Calculated properties

r²SCAN predicts that delafossite ScAgO₂ (R3̄m) has a vibrational entropy S_vib at T = 50 K of 10.8 J/(mol K), a vibrational entropy S_vib at T = 100 K of 29.2 J/(mol K), a vibrational entropy S_vib at T = 200 K of 64.0 J/(mol K), a vibrational entropy S_vib at T = 298 K of 93.2 J/(mol K), a vibrational entropy S_vib at T = 600 K of 155.2 J/(mol K) and a vibrational entropy S_vib at T = 1000 K of 204.0 J/(mol K). r²SCAN predicts that ZrTi5 (P-62m) has a hull distance of 43 meV/atom, a cohesive energy per atom of 4.81 eV/atom, a total DOS at the Fermi energy of 0.93 per eV per atom, a bare Sommerfeld coefficient of 13.20 mJ/(mol K²) and a crystallographic density D_x of 4.99 g cm⁻³. PBEsol+DMFT gives the Co-Pt-Ni compound Co₅Pt₄Ni (Pmmm) a Sommerfeld constant of 172.5 mJ/(mol K²). r²SCAN predicts that the Sc-Mn-Ni compound ScMnNi (Imma) has a hull distance of 0.0 meV/atom, a cohesive energy per atom of 4.32 eV/atom, a total DOS at the Fermi energy of 0.57 per eV per atom, a bare Sommerfeld coefficient of 3.99 mJ/(mol K²) and a crystallographic density D_x of 5.85 g cm⁻³. r²SCAN gives the La-Sc-Pt compound La₃Sc₇Pt₄ (C2/m) a hull distance of 80 meV/atom, a cohesive energy per atom of 5.29 eV/atom, a total DOS at the Fermi energy of 1.07 per eV per atom, a bare Sommerfeld coefficient of 35.3 mJ/(mol K²), a crystallographic density D_x of 7.62 g cm⁻³ and a SOC-corrected formation energy of -0.808 eV/atom. r²SCAN predicts that cadmium indium chromium sulfide (Cd₃InCr₈S₁₆) (R3m) has a hull distance of 8 meV/atom, a cohesive energy per atom of 3.88 eV/atom, a total DOS at the Fermi energy of 0.26 per eV per atom, a bare Sommerfeld coefficient of 17.1 mJ/(mol K²) and a crystallographic density D_x of 4.19 g cm⁻³. r²SCAN gives Mg6PdPt5 (Cmmm) a hull distance of 1 meV/atom, a cohesive energy per atom of 4.45 eV/atom, a total DOS at the Fermi energy of 0.20 per eV per atom, a bare Sommerfeld coefficient of 5.6 mJ/(mol K²), a crystallographic density D_x of 10.98 g cm⁻³ and a SOC-corrected formation energy of -0.848 eV/atom. PBEsol+DMFT gives the Sc-Pd-Ga compound ScPdGa (P6̄2m) a Sommerfeld constant of 5.523 mJ/(mol K²). r²SCAN predicts that the Mg-Pt-Au compound Mg₃PtAu (Fmmm) has a hull distance of 37 meV/atom, a cohesive energy per atom of 3.50 eV/atom, a total DOS at the Fermi energy of 0.34 per eV per atom, a bare Sommerfeld coefficient of 4.05 mJ/(mol K²), a crystallographic density D_x of 8.36 g cm⁻³ and a SOC-corrected formation energy of -0.644 eV/atom. r²SCAN gives CaSnO3 (Cmcm) a vibrational entropy S_vib at T = 50 K of 4.0 J/(mol K), a vibrational entropy S_vib at T = 100 K of 18.5 J/(mol K), a vibrational entropy S_vib at T = 200 K of 57.5 J/(mol K), a vibrational entropy S_vib at T = 298 K of 92.5 J/(mol K), a vibrational entropy S_vib at T = 600 K of 168.5 J/(mol K) and a vibrational entropy S_vib at T = 1000 K of 229.5 J/(mol K). Experimentally, CaSnO3 (Pnma) has a standard entropy of 83.7 J/(mol K) (298 K). r²SCAN gives the Y-Mn-Al compound YMnAl₄ (Pmma) a hull distance of 69 meV/atom, a cohesive energy per atom of 3.98 eV/atom, a total DOS at the Fermi energy of 0.32 per eV per atom, a bare Sommerfeld coefficient of 4.56 mJ/(mol K²) and a crystallographic density D_x of 3.95 g cm⁻³. r²SCAN predicts that the Zr-Ta-Ga compound ZrTaGa (Ima2) has a hull distance of 88 meV/atom, a cohesive energy per atom of 5.89 eV/atom, a total DOS at the Fermi energy of 0.41 per eV per atom, a bare Sommerfeld coefficient of 2.91 mJ/(mol K²), a crystallographic density D_x of 10.3 g cm⁻³ and a SOC-corrected formation energy of -0.399 eV/atom. r²SCAN predicts that the compound PtAl has a volumetric change from elements to compound of -7.00 %, a formation enthalpy ΔH_f of -214 kJ/mol and a reaction energy for formation from competing phases of -15.8 kJ/mol. PBEsol+DMFT predicts that lanthanum nickel carbide (LaNiC₂) (Amm2) has a Sommerfeld constant of 5.108 mJ/(mol K²). When it is measured, the Sommerfeld coefficient is 7.72 mJ/(mol K²) (from 3.5 to 20 K, from the heat capacity, on a polycrystal). PBEsol+DMFT predicts that the Co-Pd-In compound CoPd₄In₃ (P2/m) (+0.8% biaxial strain in the (001) plane) has a Sommerfeld constant of 72.552 mJ/(mol K²). r²SCAN gives the Zr-Co-Pd-Al compound Zr₃Co₂PdAl₃ (P6̄2m) a hull distance of 2 meV/atom, a cohesive energy per atom of 5.22 eV/atom, a total DOS at the Fermi energy of 0.52 per eV per atom, a bare Sommerfeld coefficient of 11.16 mJ/(mol K²) and a crystallographic density D_x of 6.48 g cm⁻³.